Calculated properties

Task: estimate the GW (G0W0 from PBE) result for SnGeO4 (space group Pmn21).
Answer: calculated minimum direct energy gap 2.628 eV

Q: What does DFT-r2SCAN give for In3PtSr (space group I4mm, #107)?
A: The shear elastic modulus is 20 GPa and the Young's modulus E is 54 GPa.

Task: estimate the DFT-r2SCAN result for Ru2Si3Y3 (space group Cmcm, #63).
Answer: crystallographic density D_x 5.95 g/cc, decomposition energy (negative if stable) -7 meV atom⁻¹, cohesive energy of the solid 5.78 eV per atom and density of states at the Fermi energy 0.38 per eV per atom

Measurements on AgNbO3 (Pbcm) find a volume of 12.15 Å³/atom (292 K, diffraction).
Task: estimate the DFT-HSE06 result for silver niobate (AgNbO3) (space group Pm-3m, #221).
Answer: atomic volume 12.3 A^3/atom